r2SCAN+rVV10 gives monoclinic Tl2AgYBr6 (P21/c) an average Bader volume of Tl of 31.1 Å³, an average Bader volume of Ag of 19.8 Å³, an average Bader volume of Y of 14.7 Å³ and an average Bader volume of Br of 36.2 Å³.

r²SCAN predicts that orthorhombic Mg6IrIn2 (Immm) has a color coordinate L* of 83, a CIELAB a* (+ red, − green) of -1, a yellowness (b*) of -3 and a C* (CIELAB color) of 3.

PET-OMat-S (machine-learned potential) predicts that CaAgBi (P63mc) has a formation energy per atom of -0.5 eV atom⁻¹.

HSE06 predicts that triclinic C6H10Cu4I4N8S2 (P-1) has a calculated lowest direct bandgap of 3.09 eV, a calculated energy gap including spin-orbit interaction of 2.99 eV and a calculated direct band gap with SOC of 3.00 eV.

PET-OMat-S (machine-learned potential) gives MgNbOsAl (F-43m) a Voigt–Reuss–Hill shear modulus of 74.45 GPa, a modulus of elasticity (Hill average) of 194.9 GPa, a C11 of 225.8 GPa, a C12 of 141.8 GPa, a C44 of 109.2 GPa and a polycrystalline Poisson's ratio ν (Hill average) of 0.309.

r²SCAN gives τ-boride Sc2Ni21B6 a maximum local magnetic moment of 0.42 μ_B, a magnetization of 0.04 T, a magnitude of the spin polarisation P at the Fermi energy of 13 % and a lowest energy among non-FM spin configurations, referenced to FM of 5 meV per magnetic atom.

Measurements on Sr3SiO (Pnma) find an optical gap of 0.84 eV (from a Tauc plot for a direct gap, at room temperature, by diffuse reflectance, on a pressed powder). HSE06 gives orthorhombic Sr3SiO (Pnma) a calculated band gap of 0.7 eV.

r²SCAN predicts that tetragonal Mg2SnSiP4 (I-4) has a thermal expansion contribution to the band gap temperature coefficient at 300 K of 0.00 meV/K, a band gap shift due to zero-point lattice expansion of 4 meV and a thermal expansion contribution to the band gap renormalization at 300 K (including zero-point expansion) of 4 meV.

r2SCAN+rVV10 gives tetragonal BiOCl (P4/nmm) a lattice thermal conductivity along the most conductive direction at 300 K (BTE, r2SCAN) of 5.30 W/m·K.

r2SCAN+rVV10 gives Ba3SnS5 (I4/mcm) an electron DOS effective mass of 0.79 m_0, an effective density of states for electrons at T = 300 K of 1.7e+19 per cm³, an energy offset of the second conduction band from the first of 0.09 eV, a m_h* of 0.95 m_0, a hole density-of-states effective mass of 0.95 m_0 and an effective density of states in the valence band at 300 K of 2.3e+19 per cm³.

r²SCAN gives Bi3SbTe6 (P21/m) an atomic volume of 37 Å³/atom.

r²SCAN predicts that monoclinic Ba2Sb2O5 (P21/c) has a VB1–VB2 splitting of 0.00 eV.